Computed values

Compound & Symmetry & Case & Method & Calculated bandgap energy [eV] & experiment \\
\hline
HfNbRuZn & I4/mmm, #139 & +2.25% shear deformation between [001] and [110] & HISS & 0.0 & - \\
SrGa2Te4 & Cccm, #66 & - & r²SCAN+rVV10 & 0.7 & SrGa2Te4 (I4/mcm): band gap = 0.93 eV (powder, 295 K, diffuse reflectance) \\
rhombohedral arsenic & - & at p = 0.5 GPa & HSE12s & 0.0 & As (amorphous) at ambient pressure: band gap = 1.18 eV (300 K) \\
BaFeRuO6 & P312, #149 & - & HSE06 hybrid DFT & 0.9 & - \\
La2SiO2 & I4/mmm, #139 & - & AM05 & 0.0 & - \\
CuZnS2 & I-42d & - & r2SCAN meta-GGA & 0.0 & - \\
MgSn2ZnTe4 & P2/m, #10 & - & OFR2 & 0.0 & - \\
ordered InSb0.25P0.75 & Cm, #8 & - & HSE06 hybrid DFT & 0.5 & - \\
NbVO5 & P4/nmm, #129 & - & vdW-DF-C09 & 1.6 & - \\
Ra3SrPo4 & Cmmm, #65 & - & HSE06 hybrid DFT & 2.2 & - \\
CaGd2B10O19 & C2, #5 & - & HSE06 hybrid DFT & 7.3 & - \\
In3AlAs4 & P3m1 & - & r2SCAN meta-GGA & 0.5 & - \\
C6H15NO4 & C2, #5 & - & HSE06 hybrid DFT & 6.4 & - \\
Sc5Ge3C & P63/mcm & - & r2SCAN meta-GGA & 0.0 & - \\
HfSnPtSe6 & R3, #146 & at p = 1 GPa & HSE06+D3(BJ) & 1.2 & - \\
RbKTe5 & Cm, #8 & - & DFT (PBEsol) & 0.0 & - \\